DFT results

| crystal | theory | volume by the RPA [Å³ per atom] | observed |
|---|---|---|---|
| orthorhombic Mo2NiB2 | the RPA on the volume (on r2SCAN's orbitals) | 10.29 | volume 10.23 Å³/atom (diffraction) |